When Rb in I4/mmm is calculated with r2SCAN meta-GGA, the electronic density of states near the Fermi level (within about 0.2 eV) is 0.819 states/eV per atom, the Fermi-surface average of vF is 8.243 10⁵ m/s and the energy relative to bcc is 0.03 meV per atom.
When BaCrS2 in P4/nmm is calculated with r2SCAN linear response, Monte Carlo, the Néel point calculated by the linear-response method is 388 K.
When AlInSe2 in Cm (under uniaxial strain of -2% in the [100] direction) is calculated with GLLB-SC, the hole effective mass (harmonic mean over directions) is 0.414 mₑ.
We ran GGA-PBEsol on potassium tantalate in Pm-3m (pressure: 4 GPa) (remark: doubtful) and found that its lowest zone-center optical phonon frequency (negative if imaginary) is 110.9 cm⁻¹.
We ran r2SCAN meta-GGA on B2Co2Gd in I4/mmm (remark: the magnetic order is undecided) and found that its largest local moment is 7.06 μ_B, its magnetization is 1.38 T, its abs((N_↑ − N_↓)/(N_↑ + N_↓)) at EF is 6 % and its min(E_non-FM) − EFM is 3 meV per magnetic atom. Experiment gives it a saturation moment per atom of 1.4 μB (single crystal).
We ran HSE06 hybrid DFT on Bi2O6RuTi in R3 and found that its calculated energy band gap is 1.3 eV.
When Li2NbO6Os in R3 is calculated with GGA-PBE, the mean atomic volume is 11 A^3/atom.
When arsenic pentachloride in Pmmn is calculated with r2SCAN+D4, the theoretical density is 2.48 g/cm^3 and the energy above the convex hull of competing phases is 19 meV per atom.
We ran optB86b-vdW on lanthanum fluoride in P63/mmc and found that its theoretical density is 5.93 g/cm^3 and its energy above the convex hull of competing phases is 21 meV per atom. As measured, LaF3 (P-3c1) has a density of 6 g/cm³.
When IrSn2 in Fm-3m is calculated with SCAN, the mean atomic volume is 21 A^3/atom. Experiment gives it a volume of 21.22 Å³/atom (diffraction).
When GeMn2Si2 in Pcca is calculated with r2SCAN meta-GGA, the net spin moment is 0.0 μB/atom.
When Pt3Sn3Th2Zr in P3m1 is calculated with r2SCAN meta-GGA, the mean atomic volume is 25 A^3/atom.
When delafossite CuO2Sc in R-3m is calculated with TASK (remark: doubtful), the hole effective mass (harmonic mean over directions) is 1.002 mₑ.
We ran r2SCAN meta-GGA on Na3O6Ru2 in Cm and found that its theoretical density is 4.42 g/cm^3, its cohesive energy is 4.42 eV per atom and its N(EF) is 0.128 per eV per atom.
We ran HSE06 hybrid DFT on BiIO6Th in Pca21 and found that its calculated lowest direct bandgap is 4.00 eV and its calculated band gap in the presence of spin-orbit coupling is 3.25 eV.
When white tin (tin) ((001)-plane biaxial strain: +3%) is calculated with r2SCAN meta-GGA, the in-plane ρλ product is 8.149 10⁻¹⁶ Ω m², the c-axis resistivity–mean free path product is 9.673 10⁻¹⁶ Ω m², the E_strained − E_unstrained is 14.16 meV per atom and the average in-plane stress (σxx + σyy)/2 (tensile > 0) is 2.692 GPa.